Simulation summary

PBEsol+DMFT gives YTiGe [P4/nmm, No. 129] (fixed YZrGe cell) a Sommerfeld coefficient γ of 8.205 mJ/(mol K²).
PBEsol+DMFT predicts that iron trihydride (FeH3) [Pm-3m, No. 221] has a Sommerfeld coefficient γ of 8.736 mJ/(mol K²).
DFT-LDA gives MgNi<sub>2</sub>Al [Fm-3m, No. 225] a lowest zone-centre optic mode frequency (negative when imaginary) of 167.5 cm⁻¹, a linear CTE α<sub>avg</sub> (300 K) of 12.62 ppm/K, a mode-averaged Grüneisen parameter at T = 300 K of 1.792, a constant-pressure heat capacity (Cp) at 300 K of 92.24 J/(mol K) and an absolute entropy at 298.15 K of 104.84 J/(mol K).
DFT (r2SCAN) predicts that Ti<sub>3</sub>ZnC [C2/m, No. 12] has an energy above hull (E<sub>hull</sub>) of 42 meV per atom, an E<sub>coh</sub> per atom of 5.16 eV per atom, a density of states at the Fermi energy of 0.52 per eV per atom, a Sommerfeld constant without mass enhancement of 6.15 mJ/(mol K²) and a calculated density of 5.22 g cm⁻³.
DFT (r2SCAN) predicts that α-Li<sub>2</sub>MnSnS<sub>4</sub> has a vibrational entropy at 50 K of 24.0 J/(mol K), a vibrational entropy at 100 K of 69.6 J/(mol K), a vibrational entropy at 200 K of 156.8 J/(mol K), a vibrational entropy at 298 K of 222.4 J/(mol K), a vibrational entropy at 600 K of 352.8 J/(mol K) and a vibrational entropy at 1000 K of 452.8 J/(mol K).
DFT (r2SCAN) gives LaGa [Pm-3m, No. 221] an energy above hull (E<sub>hull</sub>) of 67 meV per atom, an E<sub>coh</sub> per atom of 4.01 eV per atom, a density of states at the Fermi energy of 0.41 per eV per atom, a Sommerfeld constant without mass enhancement of 1.94 mJ/(mol K²) and a calculated density of 6.45 g cm⁻³.
DFT (r2SCAN) predicts that AuAlSn [P4/nmm] has an energy above hull (E<sub>hull</sub>) of 56 meV per atom, an E<sub>coh</sub> per atom of 3.66 eV per atom, a density of states at the Fermi energy of 0.33 per eV per atom, a Sommerfeld constant without mass enhancement of 2.34 mJ/(mol K²), a calculated density of 8.84 g cm⁻³ and a heat of formation with spin-orbit effects included of -0.258 eV per atom.
DFT (r2SCAN) predicts that CuVTe2 [P21/m] has an energy above hull (E<sub>hull</sub>) of 6 meV per atom, an E<sub>coh</sub> per atom of 3.68 eV per atom, a density of states at the Fermi energy of 0.14 per eV per atom, a Sommerfeld constant without mass enhancement of 1.32 mJ/(mol K²), a calculated density of 6.66 g cm⁻³ and a heat of formation with spin-orbit effects included of -0.401 eV per atom.
DFT (r2SCAN) predicts that SrCa<sub>5</sub>Au<sub>6</sub> [Cmmm, No. 65] has an energy above hull (E<sub>hull</sub>) of 49 meV per atom, an E<sub>coh</sub> per atom of 3.53 eV per atom, a density of states at the Fermi energy of 0.68 per eV per atom, a Sommerfeld constant without mass enhancement of 19.2 mJ/(mol K²), a calculated density of 8.43 g cm⁻³ and a heat of formation with spin-orbit effects included of -0.801 eV per atom.
DFT (r2SCAN) predicts that La<sub>2</sub>RuAg [P4/mmm, No. 123] has an energy above hull (E<sub>hull</sub>) of 39 meV per atom, an E<sub>coh</sub> per atom of 4.51 eV per atom, a density of states at the Fermi energy of 0.69 per eV per atom, a Sommerfeld constant without mass enhancement of 6.52 mJ/(mol K²) and a calculated density of 8.09 g cm⁻³.
DFT (r2SCAN) predicts that Ti<sub>6</sub>In<sub>2</sub>H [Fm-3m, No. 225] has an energy above hull (E<sub>hull</sub>) of 6 meV per atom, an E<sub>coh</sub> per atom of 4.18 eV per atom, a density of states at the Fermi energy of 0.75 per eV per atom, a Sommerfeld constant without mass enhancement of 15.93 mJ/(mol K²) and a calculated density of 5.92 g cm⁻³.
DFT (r2SCAN) gives CePdSb<sub>2</sub> [P4/nmm, No. 129] an energy above hull (E<sub>hull</sub>) of 0.0 meV per atom, an E<sub>coh</sub> per atom of 4.23 eV per atom, a density of states at the Fermi energy of 0.76 per eV per atom, a Sommerfeld constant without mass enhancement of 7.12 mJ/(mol K²), a calculated density of 8.16 g cm⁻³ and a heat of formation with spin-orbit effects included of -0.933 eV per atom.
DFT (r2SCAN) predicts that fergusonite yttrium orthotantalate (YTaO4) [C2/c, No. 15] has a linear CTE α<sub>avg</sub> (300 K) of 7.159 ppm/K, a mode-averaged Grüneisen parameter at T = 300 K of 1.360, a constant-pressure heat capacity (Cp) at 300 K of 114.24 J/(mol K) and an absolute entropy at 298.15 K of 113.70 J/(mol K). As measured, it has a linear thermal expansion coefficient of 10 10⁻⁶/K (polycrystal, 298 to 1673 K, push-rod dilatometry). As measured, YTaO4 (M' monoclinic, P2/c) has a standard entropy of 115.6 J/(mol K) (powder, 298 K, cryogenic heat capacity measurements).
PBEsol+DMFT at 600 K with a fixed double counting predicts that MgCoGa [Cmcm, No. 63] (double counting: fixed, bands: pbesol, kelvin: 600) has a magnetic-ion contribution to the states at the poorer edge of the DMFT gap (0 if there is no gap or a wide band sets it) of 0.00 % and an electronic heat capacity coefficient by DMFT of 21.81 mJ/(mol K²).
PBEsol+DMFT predicts that Zr<sub>4</sub>RuAlN<sub>2</sub> [P-6m2, No. 187] has a Sommerfeld coefficient γ of 9.832 mJ/(mol K²).
DFT (r2SCAN) gives alpha-dilithium oxide (Li2O) a vibrational entropy at 50 K of 0.3 J/(mol K), a vibrational entropy at 100 K of 3.3 J/(mol K), a vibrational entropy at 200 K of 18.0 J/(mol K), a vibrational entropy at 298 K of 35.7 J/(mol K), a vibrational entropy at 600 K of 78.0 J/(mol K) and a vibrational entropy at 1000 K of 114.0 J/(mol K). Experimentally, it has a standard entropy of 38 J/(mol K) (cubic).
DFT (r2SCAN) gives ScNi4Al3 [R-3m] an energy above hull (E<sub>hull</sub>) of 27 meV per atom, an E<sub>coh</sub> per atom of 4.80 eV per atom, a density of states at the Fermi energy of 0.43 per eV per atom, a Sommerfeld constant without mass enhancement of 8.08 mJ/(mol K²) and a calculated density of 5.91 g cm⁻³.
DFT (r2SCAN) predicts that La<sub>2</sub>Pd<sub>4</sub>SnSb<sub>3</sub> [P-4m2, No. 115] has an energy above hull (E<sub>hull</sub>) of 6 meV per atom, an E<sub>coh</sub> per atom of 4.47 eV per atom, a density of states at the Fermi energy of 0.45 per eV per atom, a Sommerfeld constant without mass enhancement of 10.6 mJ/(mol K²), a calculated density of 8.64 g cm⁻³ and a heat of formation with spin-orbit effects included of -0.948 eV per atom.
DFT (r2SCAN) predicts that Cd4ZnS5 [R3m] has a vibrational entropy at 50 K of 59 J/(mol K), a vibrational entropy at 100 K of 138 J/(mol K), a vibrational entropy at 200 K of 264 J/(mol K), a vibrational entropy at 298 K of 353 J/(mol K), a vibrational entropy at 600 K of 520 J/(mol K) and a vibrational entropy at 1000 K of 646 J/(mol K).
PBEsol+DMFT gives CoAlSi [P4/nmm, No. 129] a Sommerfeld coefficient γ of 3.915 mJ/(mol K²).
DFT (r2SCAN) gives PuGe<sub>3</sub> [Pm-3m, No. 221] an energy above hull (E<sub>hull</sub>) of 16 meV per atom, an E<sub>coh</sub> per atom of 4.11 eV per atom, a density of states at the Fermi energy of 0.79 per eV per atom, a Sommerfeld constant without mass enhancement of 7.44 mJ/(mol K²), a calculated density of 9.94 g cm⁻³ and a heat of formation with spin-orbit effects included of -0.383 eV per atom. Experimentally, it has a density of 10.07 g/cm³ (AuCu3 type, X-ray).
DFT (r2SCAN) predicts that TbPtSn [P-62m, No. 189] (remark: 4f levels left out) has an energy above hull (E<sub>hull</sub>) of 0.0 meV per atom, a density of states at the Fermi energy of 0.29 per eV per atom, a Sommerfeld constant without mass enhancement of 2.04 mJ/(mol K²), a calculated density of 12.06 g cm⁻³ and a heat of formation with spin-orbit effects included of -1.181 eV per atom.
DFT (r2SCAN) gives Ca<sub>5</sub>Ga<sub>3</sub> [I4/mcm, No. 140] a constant-volume heat capacity (Cv, 50 K) of 80.8 J/(mol K), a constant-volume heat capacity (Cv, 100 K) of 151.2 J/(mol K), a constant-volume heat capacity (Cv, 200 K) of 184.8 J/(mol K), a constant-volume heat capacity (Cv, 298 K) of 192.8 J/(mol K), a constant-volume heat capacity (Cv, 600 K) of 197.6 J/(mol K) and a constant-volume heat capacity (Cv, 1000 K) of 199.2 J/(mol K).
DFT (r2SCAN) predicts that MgGa [Pmma, No. 51] has an energy above hull (E<sub>hull</sub>) of 58 meV per atom, an E<sub>coh</sub> per atom of 2.39 eV per atom, a density of states at the Fermi energy of 0.29 per eV per atom, a Sommerfeld constant without mass enhancement of 1.38 mJ/(mol K²) and a calculated density of 4.20 g cm⁻³.
DFT (r2SCAN) predicts that phosphorus nitride imide (PN2H) [P2<sub>1</sub>2<sub>1</sub>2<sub>1</sub>, No. 19] has a vibrational entropy at 50 K of 1.2 J/(mol K), a vibrational entropy at 100 K of 5.6 J/(mol K), a vibrational entropy at 200 K of 20.0 J/(mol K), a vibrational entropy at 298 K of 35.6 J/(mol K), a vibrational entropy at 600 K of 77.2 J/(mol K) and a vibrational entropy at 1000 K of 117.6 J/(mol K).
PBEsol+DMFT predicts that NbVSe<sub>4</sub> [R3m, No. 160] (2/2 superlattice) has a Sommerfeld coefficient γ of 20.418 mJ/(mol K²).
DFT (r2SCAN) predicts that ScTiGa<sub>2</sub> [P4/mmm, No. 123] has an energy above hull (E<sub>hull</sub>) of 48 meV per atom, an E<sub>coh</sub> per atom of 4.15 eV per atom, a density of states at the Fermi energy of 0.36 per eV per atom, a Sommerfeld constant without mass enhancement of 3.36 mJ/(mol K²) and a calculated density of 5.61 g cm⁻³.
a learned potential, harmonic, at constant volume, without any electrons' part, on a structure that the potential relaxed and DFT didn't predicts that Sc3Pt8Al19 [P63/mmc] (element: Sc) has a harmonic phonon heat capacity at 298 K calculated with a machine-learned potential of 669 J/(mol K).
DFT (r2SCAN) predicts that Sc<sub>2</sub>IrGe<sub>3</sub> [Cm, No. 8] has an energy above hull (E<sub>hull</sub>) of 105 meV per atom, an E<sub>coh</sub> per atom of 5.18 eV per atom, a density of states at the Fermi energy of 0.49 per eV per atom, a Sommerfeld constant without mass enhancement of 6.96 mJ/(mol K²), a calculated density of 7.82 g cm⁻³ and a heat of formation with spin-orbit effects included of -0.707 eV per atom.
r2SCAN+rVV10 gives AgCu<sub>2</sub>AsTe<sub>4</sub> [I-42m, No. 121] an energy above hull (E<sub>hull</sub>) of 30 meV per atom, an E<sub>coh</sub> per atom of 3.09 eV per atom, a density of states at the Fermi energy of 0.15 per eV per atom, a Sommerfeld constant without mass enhancement of 2.88 mJ/(mol K²), a calculated density of 6.18 g cm⁻³ and a heat of formation with spin-orbit effects included of -0.021 eV per atom.
DFT (r2SCAN) predicts that ScMgAu<sub>2</sub> [P4/mmm, No. 123] has an energy above hull (E<sub>hull</sub>) of 30 meV per atom, an E<sub>coh</sub> per atom of 3.90 eV per atom, a density of states at the Fermi energy of 0.45 per eV per atom, a Sommerfeld constant without mass enhancement of 4.24 mJ/(mol K²), a calculated density of 10.37 g cm⁻³ and a heat of formation with spin-orbit effects included of -0.772 eV per atom.
r2SCAN+U gives VWO<sub>4</sub> [P-1, No. 2] a constant-volume heat capacity (Cv, 50 K) of 11.4 J/(mol K), a constant-volume heat capacity (Cv, 100 K) of 37.8 J/(mol K), a constant-volume heat capacity (Cv, 200 K) of 85.2 J/(mol K), a constant-volume heat capacity (Cv, 298 K) of 111.0 J/(mol K), a constant-volume heat capacity (Cv, 600 K) of 137.4 J/(mol K) and a constant-volume heat capacity (Cv, 1000 K) of 145.2 J/(mol K).